OFR2 gives Ba2Ag2S2Se (C2/m) an atomic volume of 27 Å³ per atom. r²SCAN+SOC gives Rb4Hg3F10 (I4/mmm) a spin splitting ΔEVB of 0.00 meV, a valence-band linear Rashba/Dresselhaus spin-splitting coefficient of 0.00 eV Å, a conduction-band spin splitting of 0.00 meV and a spin-splitting coefficient αCB of 0.00 eV Å. HSE06+BSE gives B5N4P (I-4) (+2.4% uniaxial strain along [001]) a BSE refractive index at 589 nm of 2.408. r²SCAN+rVV10 gives a (10-17)-oriented surface of ordered BaSe0.5S0.5 (R-3m) (terminated by a half layer of S over Ba, from the bulk band edges) a CBM depth below vacuum of 2.4 eV. r²SCAN and r²SCAN+rVV10 gives BaBi2SnS6 (R3) a highest longitudinal-optic (LO) polar mode frequency of 319 cm-1. DFT (PBEsol) predicts that KLa2NbO6 (C2/m) (+3% biaxial strain in the (010) plane, other dimensions held) has a frequency of the lowest Γ-point optical mode (negative values denote imaginary frequencies) of 79.44 cm-1. PBEsol+DMFT predicts that MnNiSeS (Pmm2) ([010] axis strained uniaxially by +2%) has a largest long-lived d-shell local moment in the paramagnetic state of 1.570 μB, a largest instantaneous d-electron local moment of 2.558 μB and a m*/m_band of 2.335. r2SCAN meta-GGA gives CsCl-type MgO a highest longitudinal-optic (LO) polar mode frequency of 628 cm-1. In experiments on MgO (cubic, Fm-3m), the zone-centre LO phonon is 718 cm⁻¹ (298 K). r2SCAN meta-GGA gives SrTa2O6 (P4/mmm) an energy separation between the two highest valence bands of 0.00 eV. r²SCAN+D4 gives GaSeBr (P3m1) a barrier height for layer gliding of 0.84 meV Å⁻². r2SCAN meta-GGA gives Pt3In (I4/mmm) a B0 of 215 GPa. r²SCAN+rVV10 with HSE06 band edges gives monolayer BiOI on a Ti2CCl2 electrode (remark: this method failed a lab check: a barrier's change between two contacts, against spectra) a φBp of 2.092 eV. r2SCAN meta-GGA predicts that SrFeZnGa2 (P4/mmm) has a shortest Fe–Ga bond length of 2.32 Å, a shortest Fe–Zn bond length of 2.38 Å and a shortest Sr–Zn bond length of 3.27 Å. HSE06 hybrid DFT predicts that Ti vacancy in Mg4TiN4 (P-1) has a transition level (4+/2+) above Ev of 1.01 eV, a transition level (4+/2+) below Ec of 1.77 eV, a double donor level (2+/+) above Ev of 1.82 eV and a double donor level (2+/+) below Ec of 0.96 eV. r²SCAN+rVV10 gives Eu2H2IBr (P4mm) an effective density of states at the valence band edge at room temperature of 5e+21 per cm³, a VB1–VB2 splitting in the spin channel of the VBM of 0.00 eV and a separation of the valence-band edges of the two spin channels of 2.59 eV. r²SCAN with HSE06 band edges gives an O vacancy defect (VO) in Sr2TiO(PO4)2 (Cc) (4a (0.0, 0.21, 0.0)) (remark: further charges may be stable) a ZPL (h⁺ capture at q = +1) of 3.33 eV, a Franck-Condon shift dFC for capture of a hole by a center of charge +1 of 1.07 eV, an average phonon energy for hole capture in charge state +1 of 92 meV, a S (Huang–Rhys, lower bound) for h⁺ capture at q = +1 of 11.6, a classical barrier ΔEb for non-radiative hole capture in the +1 charge state of 1.19 eV and an emission peak energy for radiative hole capture in charge state +1 of 2.26 eV. r2SCAN meta-GGA gives the 121Sb Mössbauer spectrum of LaRh2Sb (Pnma) a Sb Mössbauer shift δ (w.r.t. InSb) of 2.52 mm/s, a quadrupole coupling eQV_zz at the Sb site of -3.62 mm/s, a Vzz at the Sb nucleus of 8.25 ×10²¹ V/m² and an EFG asymmetry (Sb) of 0.76. r2SCAN meta-GGA gives Ca3Cu4Sn4 (Immm) a 3d-projected local density of states at the Fermi level per eV per calcium atom of 0.39, a 3d-projected local density of states at the Fermi level per eV per copper atom of 0.15, a 5s-projected local density of states at the Fermi level per eV per tin atom of 0.023 and a 5p-projected local density of states at the Fermi level per eV per tin atom of 0.69. r²SCAN+rVV10 predicts that a (0001)-oriented surface of β-InSe has a surface energy of 0.1 J m⁻². r2SCAN meta-GGA predicts that SrIn2Sn (P4/mmm) has a Fermi-level density of states g(EF) in the presence of SOC of 0.52 per eV per atom. r²SCAN+SOC gives free holes in BiMgTeO6 (P-31c) (remark: The undoped crystal's own electrons and holes change the coefficient by 10 μV/K or more up to 10²¹ per cm³ at 300 K, up to 10²¹ at 600 K and up to 10²¹ at 900 K, and the second set's often at heavier doping and lower temperature too. Those values hang on the overlap, and on giving electrons and holes the same relaxation time. r2SCAN can close a real gap. HSE06 gives these bands no gap) a largest ratio of power factor to scattering time at room temperature of 7.0 ×10¹⁰ W/(m K² s), a largest ratio of power factor to scattering time at 600 K of 3.2 ×10¹⁰ W/(m K² s) and a largest ratio of power factor to scattering time at 900 K of 1.7 ×10¹⁰ W/(m K² s). HSE06+SOC gives AuIn5S8 (F-43m) a σ/τ (undoped, 600 K) of 0.064 ×10¹⁸ per Ω m s and a σ/τ (undoped, 900 K) of 0.57 ×10¹⁸ per Ω m s. r²SCAN+rVV10 predicts that Na(H2S)(SeH) (C2/m) has an atomic volume of 23 Å³ per atom. DD-r²SCANH with spin-orbit coupling gives CsYCdSe3 (Cmcm) (using the r2SCAN-rVV10 relaxed structure) a computed band-gap energy of 3.7 eV. Measurements on CsYCdSe3 (Cmcm) find an optical gap of 2.54 eV (for light along the 11.1 Å axis, at an unstated temperature, by optical absorption, on a single crystal).